## mullite-type Bi2Al4O9 (010)/tetragonal CuGaS2 (101)
r2SCAN+rVV10 results
work of separation: 0.347 J m⁻²
minimum atom–atom distance between film and substrate: 1.87 Å
interfacial dipole: -1.44 eV

## Sc3As2S [Immm, No. 71]
r2SCAN+rVV10, from the optical spectrum results
free-carrier plasma energy: 4.30 eV

## AlNi2Y [R-3m, No. 166]
DFT-r2SCAN results
Y 4d orbital occupancy per atom: 2.1
centre of gravity of the occupied Y 4d states with respect to the Fermi energy: -2.40 eV
Ni 3d orbital occupancy per atom: 8.9
centre of gravity of the occupied Ni 3d states with respect to the Fermi energy: -1.92 eV
Al 3p orbital occupancy per atom: 2.5
centre of gravity of the occupied Al 3p states with respect to the Fermi energy: -2.98 eV

## MgBiO3 [R3]
DFT-PBEsol results
heat of formation: -1.69 eV atom⁻¹

## CdMg5S2Se2Te2 [P1, No. 1]
DFT-HSE06 results
calculated E_g: 2.59 eV

## amorphous (B2O3)0.287(SiO2)0.529(P2O5)0.184
r2SCAN with HSE06's shift results
remark: a learned potential made the glass
calculated Tauc optical gap: 7.754 eV
refractive index at 633 nm: 1.496

## Cd2Pb2ZnSe5 [R3m]
PET-MAD-S 1.6 (machine-learned potential) results
mean atomic volume: 31.0 Å³/atom

## Co2CrGe [Fm-3m, No. 225], Vac_Ge^{0} defect, 32-atom supercell
DFT-r2SCAN results
average outward relaxation of the first-neighbor shell around the defect: -0.041 Å
greatest distance moved by any host atom: 0.041 Å

## Cu2SiS3 [Cm]
r2SCAN0 results
remark: doubtful: it includes the strain energy of another functional's geometry
total energy with respect to the Cc-ordered phase: 152.7 meV per atom

## CrPdO2 [R-3m, No. 166]
PBE+D3 results
spin moment per Cr atom: 2.18 Bohr magnetons
measured: ordered moment = 2.2 μB (delafossite, single crystal, for Cr, 2 K, single-crystal neutron diffraction)

## NbNa2RbO4 [I-42m, No. 121]
DFT-r2SCAN results
rubidium phonon band centre: 91 cm^-1
sodium phonon band centre: 193 cm^-1
niobium phonon band centre: 269 cm^-1
oxygen phonon band centre: 395 cm^-1

## C12H12O4 [P2_1, No. 4]
r2SCAN+rVV10 results
mean atomic volume: 8.3 Å³/atom

## Zn7MgSe8 [F-43m, No. 216], Ti_Mg defect
r2SCAN with HSE06 band edges results
remark: further charges may be stable
300 K emission peak width (FWHM) for capture of a VBM hole by the 0 charge state: 0.33 eV

## WMo2Se2Te4 [P3m1], +1% biaxial strain in the (0001) plane
r2SCAN+rVV10+SOC results
E_strained − E_unstrained: 2.631 meV per atom
direction-averaged in-plane stress σ_ip (positive for tension): 1.685 GPa

## Ge4SiS6 [Cc]
r2SCAN+rVV10 results
B/G: 2.43
longitudinal speed of sound: 2.98 km s⁻¹
shear sound velocity: 1.54 km s⁻¹
mean acoustic wave velocity: 1.72 km s⁻¹
θ_D: 179 K
minimum lattice thermal conductivity: 0.41 W/m-K

## Sr2Eu2Bi2O [I4/mmm]
r2SCAN+rVV10 results
net spin moment: 2.00 μB per atom

## PdNbB [Cmcm, No. 63]
DFT-r2SCAN results
stiffness coefficient c44: 148 GPa
stiffness coefficient c55: 196 GPa
stiffness coefficient c66: 159 GPa

## RbCsGeI4 [I4mm, No. 107]
r2SCAN+rVV10 results
E_hull: 26 meV per atom
atomisation energy per atom: 2.77 eV atom⁻¹
D_calc: 4.22 g/cm^3
formation enthalpy with spin-orbit coupling: -1.116 eV atom⁻¹

## Nb2Ti [I4/mmm, No. 139]
DFT-r2SCAN results
average Bader volume of Ti: 12.8 Å^3
average Bader volume of Nb: 20.1 Å^3

## NdCe3Cs4S8 [R-3m, No. 166]
r2SCAN+rVV10 results
E_hull: 2 meV per atom
D_calc: 4.48 g/cm^3
total magnetic moment without the Nd 4f contribution: 3 μB per formula unit

## Sn7Ir2La3 [Cmmm, No. 65]
DFT-r2SCAN results
mean atomic volume: 25.8 Å³/atom

## CrPt3 [I4/mmm], spins up-up-down-down
AM05 results
density of states within about 0.4 eV of the Fermi energy: 1.093 states/eV per atom
max. atomic spin moment m_s: 2.264 Bohr magnetons
total energy with respect to the solution started from parallel spins: -35.61 meV per Cr atom
measured: CrPt3 (Pm-3m): ordered moment = 2.22 μB (for Cr, 300 K, ordered alloy)

## Pt6AsS11 [P2/m, No. 10], temperature: 300
DFT-r2SCAN results
κ_ph ∥ c (300 K, BTE, r2SCAN): 6.23 W/m-K

## Zn6Au5Co [C2/m, No. 12]
DFT-r2SCAN results
ρλ product along the least favorable axis: 19.2 ×10⁻¹⁶ Ω m²